Calculated properties

wurtzite BeS (space group P63mc) (+1.5% biaxial strain in the (11-20) plane) was studied in r2SCAN meta-GGA, where its volume equals 14.8 Å³/atom. Within r2SCAN meta-GGA, Cu2NbO3 (space group P2/c, No. 13) is found to have a volume of 11.9 Å³/atom. MnFe2Si3 (space group Cmmm) was studied in MS-B86bl, where its volume equals 13.2 Å³/atom. Mg2TeS (space group P3m1, No. 156) was studied in r2SCAN+rVV10, where its volume equals 27.5 Å³/atom. Within r2SCAN meta-GGA, Ti4Ta3N8 (space group P-1, No. 2) is found to have a volume of 10.4 Å³/atom. Within r2SCAN meta-GGA, V12AlSn2Sb (space group Pmmm, No. 47) is found to have a volume of 14.8 Å³/atom. LuPtSn (space group F-43m, No. 216) was studied in DFT-LDA, where its volume equals 22.1 Å³/atom. Within r2SCAN meta-GGA, Cs2CdFe(CN)6 (space group Fm-3m, No. 225) is found to have a volume of 19.2 Å³/atom. In2BAl2P5 (space group I-4m2) was studied in r2SCAN+SOC, where its volume equals 20.5 Å³/atom. monoclinic aluminum niobate was studied in r2SCAN meta-GGA, where its volume equals 11.8 Å³/atom. Within r2SCAN+rVV10, MgGa2Sb2Te (space group Imm2) is found to have a volume of 30.3 Å³/atom. Within DFT-LDA, 1T-titanium ditelluride (space group P-3m1, No. 164) is found to have a volume of 24.3 Å³/atom. Experimentally, TiTe2 (P-3m1) has a volume of 26.76 Å³/atom (diffraction). Al3N2As (space group P3m1, No. 156) was studied in HSE06 hybrid DFT, where its volume equals 13.8 Å³/atom. BaNiO3 (space group P63mc) (+0.8% uniaxial strain along [1-100]) was studied in MACE-MPA-0 (machine-learned potential), where its volume equals 13.7 Å³/atom. As measured, unstrained BaNiO3 (P63mc) has a volume of 13.20 Å³/atom (diffraction). Within r2SCAN+U, CaV2O4 (space group R3m, No. 160) is found to have a volume of 12.1 Å³/atom. Experimentally, CaV2O4 (Pnma) has a volume of 10.54 Å³/atom (diffraction). CuGe3 (space group Pmma) was studied in r2SCAN meta-GGA, where its volume equals 20.0 Å³/atom.